DFT results

K₂Be₃Te₄ (C222) by HSE06 -> computed energy gap 2.8 eV
Cs₃AuPbGe₃ (Pmm2) by r²SCAN+rVV10 -> crystallographic density Dx 5.69 g/cm3, decomposition energy (negative if stable) 22 meV per atom, cohesive energy 3.01 eV atom⁻¹
Zr₂SnO₆ (C2/m) by r²SCAN+rVV10 -> crystallographic density Dx 5.89 g/cm3, decomposition energy (negative if stable) 150 meV per atom, cohesive energy 6.65 eV atom⁻¹
24H-CdI2 (P3m1), sheet, 1 layer by PBE+D3(BJ) -> cleavage energy Ecl 0.2 J/m²
zinc blende silicon carbide, uniaxial strain ∥ [001]: -1% by LDA -> cell volume per atom 10 Å^3/atom [expt.: unstrained SiC (F-43m): volume = 10.35 Å³/atom (diffraction)]
L21 Fe₂TaAl by PBE -> crystallographic density Dx 10.29 g/cm3, decomposition energy (negative if stable) -160 meV per atom, cohesive energy 5.80 eV atom⁻¹
ZrSiC2 (P3m1), +2.4% uniaxial strain along [11-20] by r2SCAN -> unit cell dimension a 3.389 Å, length of lattice vector c 5.352 Å, crystallographic density Dx 4.410 g/cm3, average nearest-neighbor distance 1.949 Å, shortest Si–X distance (X in the first shell) 1.848 Å, longest Si bond length in the first coordination shell 2.048 Å
ScPt2Sn (Fm-3m) by r2SCAN (remark: without LO-TO splitting) -> highest-frequency Γ mode without LO–TO splitting 210 cm-1
B₂P₃ (Pm) by HSE06 -> computed energy gap 1.4 eV
alpha-tin (Fd-3m) by r2SCAN -> total energy relative to the beta-tin structure -121.8 meV per atom
CoBe3 (I4/mmm) by r2SCAN -> maximum local magnetic moment 0.90 μB, μ_0M_s 0.00 T, abs(P(EF)) 0.0 %, energetic preference for ferromagnetism over the lowest-lying alternative ordering -29 meV per magnetic atom
Ca₄NiN₃ (Amm2) by r²SCAN+rVV10 -> crystallographic density Dx 2.96 g/cm3, decomposition energy (negative if stable) 62 meV per atom, cohesive energy 4.38 eV atom⁻¹, DOS at the Fermi level 0.22 per eV per atom
Zr6RuPbSe (P-6) by r²SCAN with the coupling to phonons -> r2SCAN Sommerfeld coefficient 26.64 mJ/(mol K²)
Sr2BiH (P4/nmm) by r2SCAN -> magnetic moment per atom 0.0 μ_B/atom
CaAl2Sb2O7 (R32) by r²SCAN, at 300 K with vibrations -> r2SCAN volume at room temperature including vibrational effects 15.33 Å^3/atom
Ag₃Ni₂F₇ (C2/m), start: HSE06 by G0W0 from HSE06 -> QP energy gap Eg from HSE06-based G0W0 4.30 eV, minimum spin-conserving direct band gap (HSE06+G0W0) 4.40 eV, spin splitting of the conduction band edge (HSE06+G0W0) 0.05 eV, valence band edge spin splitting (HSE06+G0W0) 0.00 eV
zinc blende boron phosphide (F-43m), temperature: 300 by Boltzmann equation in r²SCAN -> average lattice thermal conductivity at room temperature (r2SCAN) 471 W m-1 K-1, κ_lat along the lowest-conductivity axis (T = 300 K, BTE, r²SCAN) 470.78 W m-1 K-1, r2SCAN Boltzmann-transport lattice thermal conductivity anisotropy (highest/lowest direction) at room temperature 1.00, r2SCAN BTE mode-averaged phonon linewidth normalized by frequency at room temperature 0.1 %, ratio of coherence conductivity κc to total lattice thermal conductivity κL at room temperature (BTE with the r2SCAN functional) 0.0 % [expt.: thermal conductivity = 490 W/(m K)]
YScIn₂N₄ (I-4m2) by TPSS -> computed minimum direct energy gap 1.323 eV
Na₆CdSe₄ (P6₃mc) by HSEsol -> cell volume per atom 25 Å^3/atom
KPt₂Te₃ (R-3m) by r2SCAN -> E_form -0.7 eV atom⁻¹
ordered In₀.₅Ga₀.₅N (R3m), uniaxial strain ∥ [0001]: +1.2% by GFN1-xTB (tight binding) -> energy difference ΔE with respect to the unstrained lattice 0.769 meV per atom, σ (uniaxial, tension positive) 1.418 GPa
ThSbTe (P4/nmm) by r²SCAN+rVV10 -> solar absorptance of a flat surface 55 %, −Re(ε)/Im(ε) at a wavelength of 532 nm 0.00, 532 nm reflectivity 36 %, light transmittance τv of a layer of thickness 10 nm under daylight illumination 43 %
Zr₁₄CoNi₂Cu₁₇ (P1) by r2SCAN -> cell volume per atom 16 Å^3/atom
fluorite-type strontium chloride (Fm-3m), +1% biaxial strain parallel to (001) by LAK -> computed minimum direct energy gap 5.860 eV [expt.: unstrained SrCl2 (Fm-3m): band gap = 7.5 eV (Cl K and L2)]
KNa₂TlBr₄ (R-3m) by r²SCAN+rVV10 -> magnetic moment per atom 0.0 μ_B/atom
SrBi5 (P4/mmm) by r2SCAN -> solar absorptance of a flat surface 19 %, −Re(ε)/Im(ε) at a wavelength of 633 nm 1.45, 633 nm reflectivity 80 %, light transmittance τv of a layer of thickness 10 nm under daylight illumination 25 %
Zn₃STe₂ (I-4m2) by PBEsol -> effective mass of electrons 0.10 m_0
Li3AlAs2 (Ibam) by HSE06 -> computed energy gap 1.7 eV
Al₃BN₂P₂ (P-4m2), uniaxial strain ∥ [001]: +1.6% by LDA -> energy difference ΔE with respect to the unstrained lattice 1.427 meV per atom, σ (uniaxial, tension positive) 2.349 GPa
LiMnAuAl (F-43m), transition: Curie by r²SCAN linear response -> linear-response Curie–Weiss temperature ΘCW 1357 K, magnon bandwidth from linear-response theory 224 meV
B2 ScPt by PBEsol -> unit cell dimension a 3.261 Å, crystallographic density Dx 11.49 g/cm3, average nearest-neighbor distance 2.824 Å [expt.: a = 3.27 Å (CsCl type)]
VWSi₄ (Cmmm), in the TaWSi₄ lattice by r2SCAN -> electronic density of states near the Fermi level (within about 0.2 eV) 0.324 states/eV per atom, intraband plasma frequency ωp (isotropic average) 3.724 eV, direction-averaged ρλ 17.61 10⁻¹⁶ Ω m²